First-principles data

With r2SCAN meta-GGA, we obtain for Ti$_3$Si$_4$C$_7$ (R3m) (remark: without LO-TO splitting) a highest Γ-point phonon frequency of 869 cm⁻¹.
With r2SCAN+rVV10, we obtain for CuSb$_2$Xe$_4$F$_{20}$ (I$\bar{4}$) (remark: without LO-TO splitting) a highest Γ-point phonon frequency of 656 cm⁻¹.
Calculations on the tin phosphide Sn$_3$P$_4$ (P$\bar{4}$3m) with GGA-PBEsol (remark: without LO-TO splitting) yield a highest Γ-point phonon frequency of 307 cm⁻¹.
Calculations on the actinium uranium nitride AcUN$_3$ (Pm$\bar{3}$m) with r2SCAN meta-GGA (remark: has imaginary modes; without LO-TO splitting) yield a highest Γ-point phonon frequency of 537 cm⁻¹.
Calculations on BaTeSe2 (C2/c) with GGA-PBEsol (remark: without LO-TO splitting) yield a highest Γ-point phonon frequency of 197 cm⁻¹.
Calculations on NbPt2 (Immm) with r2SCAN meta-GGA (remark: without LO-TO splitting) yield a highest Γ-point phonon frequency of 194 cm⁻¹.
With SevenNet-l3i5 (machine-learned potential), we obtain for PtPdGeSi (Pm) (remark: without LO-TO splitting) a highest Γ-point phonon frequency of 352 cm⁻¹.
Calculations on the V-Al-Mo compound V$_4$AlMo$_3$ (Fmmm) with HISS (remark: without LO-TO splitting) yield a highest Γ-point phonon frequency of 433 cm⁻¹.
Calculations on the palladium boride Pd$_3$B$_2$ (R$\bar{3}$c) with PET-OMAD-S (machine-learned potential) (remark: without LO-TO splitting) yield a highest Γ-point phonon frequency of 587 cm⁻¹.
With PET-OMat-S (machine-learned potential), we obtain for the Ba-Co-Al compound Ba$_2$CoAl (R3m) (cell parameters taken from Ba$_2$CoGa) (remark: without LO-TO splitting) a highest Γ-point phonon frequency of 261 cm⁻¹.
With r2SCAN meta-GGA, we obtain for MgSe2 (Pnnm) (on the lattice of MgTe2) (remark: without LO-TO splitting) a highest Γ-point phonon frequency of 237 cm⁻¹.
Calculations on the copper aluminum sulfide CuAlS$_2$ (P6$_3$/mmc) with GGA-PBEsol (remark: without LO-TO splitting) yield a highest Γ-point phonon frequency of 498 cm⁻¹. Experiment gives CuAlS2 (I-42d) a highest zone-centre phonon of 446 cm⁻¹ (single crystal, 300 K, Raman scattering).